First-principles data

We ran r²SCAN on LaPS (Pnma) and found that its ρ_calc is 4.78 g/cm³, its formation energy with respect to competing phases is -66 meV atom⁻¹ and its E_coh per atom is 5.33 eV atom⁻¹. When La2CeNpN4 (P2/m) is calculated with r²SCAN, the NN Np–N separation is 2.43 angstrom, the NN Ce–N separation is 2.51 angstrom and the NN La–N separation is 2.63 angstrom. When Y5RuAu4 (P4/mmm) is calculated with r²SCAN, the shear modulus is 36.2 GPa, the modulus of elasticity is 96.8 GPa, the lateral contraction ratio ν is 0.34, the ρ_calc is 9.92 g/cm³, the bulk modulus under hydrostatic loading is 99.1 GPa and the universal anisotropic index is 0.01. We ran r2SCAN with HSE06 band edges on Mg_{i} in huntite CaMg3(CO3)4 (in the growth regime where the defect forms most readily) (remark: further charges may be stable) and found that its ΔEf(q = +2) with the Fermi energy at the VBM is -2.50 eV, its ΔEf(q = +1) with the Fermi energy at the VBM is 1.85 eV and its ΔEf(q = 0) with the Fermi energy at the VBM is 6.52 eV. We ran r²SCAN on BaCuZnGa2 (I-4m2) and found that its wavelength at the reflectance minimum is 410 nm and its reflectivity at the dip wavelength is 47 %. We ran r²SCAN on TiAlO3 (Pnma) and found that its a-axis lattice constant is 5.194 angstrom, its lattice parameter b is 7.101 angstrom, its lattice parameter c is 4.854 angstrom, its ρ_calc is 4.558 g/cm³, its mean NN distance is 1.913 angstrom and its shortest Ti nearest-neighbour distance is 2.040 angstrom. We ran r2SCAN+rVV10 on C5H7ClN2O3S (P2_1/c) and found that its n(C 2p) per atom summed over filled states is 2.7, its centre of gravity of the occupied C 2p states with respect to the top of the valence band is -4.42 eV, its n(H 1s) per atom summed over filled states is 0.6, its centre of gravity of the occupied H 1s states with respect to the top of the valence band is -5.92 eV, its n(O 2p) per atom summed over filled states is 4.9 and its centre of gravity of the occupied O 2p states with respect to the top of the valence band is -2.36 eV. We ran r²SCAN on Pd2OF2 (I4_1/amd) and found that its largest ωLO among the polar modes is 703 cm⁻¹. When tetragonal zircon BVO (I4_1/amd) is calculated with PET-OMAD-S (machine-learned potential), the bulk modulus is 117 GPa. As measured, BiVO4 (C2/c) has a bulk modulus of 150 GPa. When CaAsN (P21/m) is calculated with PBEsol (remark: without LO-TO splitting), the highest phonon wavenumber at q = 0 (without LO–TO splitting) is 740 cm⁻¹. We ran Boltzmann equation in r2SCAN on ReAlSi (I4mm) (temperature: 300) and found that its directionally averaged lattice contribution to the thermal conductivity at 300 K (DFT, r2SCAN) is 24.1 W/(m·K), its minimum principal component of κph(300 K) from the BTE at the r²SCAN level is 23.01 W/(m·K), its ratio of maximum to minimum directional lattice thermal conductivity at 300 K from the Boltzmann transport equation with the r2SCAN functional is 1.07, its mean phonon Γ/ω at 300 K (r2SCAN BTE) is 0.62 % and its relative coherence contribution to the lattice thermal conductivity at 300 K (BTE, r2SCAN) is 0.30 %. We ran r2SCAN+rVV10 shifted to the HSE06 gap on Ra3PbSe4 (Cmmm) and found that its long-wavelength refractive index is 2.46, its electronic dielectric constant is 6.04, its refractive index at 589 nm is 2.68, its zero-frequency electronic birefringence Δn(0) is 0.037, its birefringence at a wavelength of 589 nm is 0.063 and its Abbe number Vd is 7.7. When SrTiSi3O9 (P-6c2) (T = 300 K) is calculated with r²SCAN, the third-order anharmonic force in classically sampled thermal configurations as a percent of the harmonic force is 13, the percentage of the inverse lifetime of heat-carrying phonons due to four-phonon collisions is 8 and the coherence contribution to lattice thermal conductivity in percent is 19. When Co3Ge (Fm-3m) is calculated with r²SCAN, the atomic volume is 11.3 Å³ per atom. When IrPtAg2Al4 (P4mm) (ε_[100] = +3%, uniaxial) is calculated with PBEsol, the density of states N(E) averaged over approximately EF ± 0.2 eV is 0.310 states/eV per atom, the total energy per atom referenced to zero strain is 2.871 meV atom⁻¹ and the longitudinal stress in uniaxial tension (+) or compression (−) is 1.410 GPa. We ran r²SCAN on ScTiCu4Al2 (I41/amd) and found that its computed band-gap energy is 0.00 eV. We ran r2SCAN+rVV10 on K2NaHTe (P4/mmm) and found that its tellurium electric field gradient (Vzz) is -11.8 ×10²¹ V/m² and its electric field gradient asymmetry η at the tellurium nucleus is 0.00. When a stack with a mixed oxide of holmium (75%) and titanium (25%) between amorphous SiO2 and amorphous HfO2 is calculated with r²SCAN (remark: a learned potential made the glass), the threshold voltage shift is -0.199 V, the added thickness is 2.44 angstrom and the formation energy E_f per cation (crystalline oxide reference) is -0.043 eV. We ran r²SCAN on Zr4TaFe5 (P4/mmm) and found that its tantalum electric field gradient (Vzz) is -5.13 ×10²¹ V/m², its electric field gradient asymmetry η at the tantalum nucleus is 0.77, its absolute value of eQV_zz/h at the tantalum nucleus is 393 MHz and its highest Ta NQR frequency is 79.0 MHz. When Ca2LaMg5 (I4/mmm) is calculated with r²SCAN, the bulk modulus is 31 GPa. We ran PBEsol on MgHfIrZn (F-43m) (fixed MgTiIrZn cell) and found that its dimensionless electron–phonon coupling λel-ph is 0.484 and its mean free path le of conduction electrons at 300 K is 4.255 nm. We ran r²SCAN on cubic lanthanum dihydride and found that its atomic volume is 15.2 Å³ per atom. In experiments on LaH2 (Fm-3m), the volume is 15.17 Å³/atom (diffraction). We ran r²SCAN on ScWSi (Pnma) and found that its bulk modulus is 162 GPa. We ran r²SCAN on CoNi2Pd4Sb (P4/mmm) and found that its magnetic moment per atom is 0.49 μB per atom. When KAlSnS4 (I-4) is calculated with r2SCAN+rVV10, the in-plane (ab) hole effective mass is 5.4 mₑ and the m*h,∥c is 4.2 mₑ. When C8N2F4 (P2_12_12_1) is calculated with r2SCAN+rVV10 shifted to the HSE06 gap, the long-wavelength refractive index is 1.78, the electronic dielectric constant is 3.17, the refractive index at 589 nm is 1.85, the zero-frequency electronic birefringence Δn(0) is 0.178, the birefringence at a wavelength of 589 nm is 0.207 and the Abbe number Vd is 15. We ran r²SCAN on Co4HfNbSi4 (Cmmm) and found that its atomic volume is 12.8 Å³ per atom. We ran r²SCAN on YIrSi2 (Immm) and found that its ε2 at 3 eV excluding the intraband (Drude) term is 12 and its ε2 at 5 eV excluding the intraband (Drude) term is 11. We ran r²SCAN on Sc4Mg5Zr4 (I4/m) and found that its plasma energy is 2.30 eV, its Fermi-surface rms average of vF is 2.32 ×10⁵ m/s, its ρ0λ product is 24.2 ×10⁻¹⁶ Ω m², its ħω_p,min is 1.95 eV, its maximum plasma energy ħω_p is 2.86 eV and its ρλ product along the best axis is 17.0 ×10⁻¹⁶ Ω m². When NbW3Co8 (P-4m2) is calculated with SevenNet-l3i5 (machine-learned potential), the frequency of the lowest Γ-point optical mode (negative values denote imaginary frequencies) is 19.34 cm⁻¹. We ran r²SCAN on Ca2Fe2Co3C4 (Fmmm) and found that its average Bader charge of Ca is 1.33 e, its average Bader charge of Fe is 0.57 e, its average Bader charge of Co is 0.30 e and its average Bader charge of C is -1.17 e. When YCu2Sn2 (P4/nmm) is calculated with r²SCAN, the ε2 at 3 eV excluding the intraband (Drude) term is 14 and the ε2 at 5 eV excluding the intraband (Drude) term is 7.6.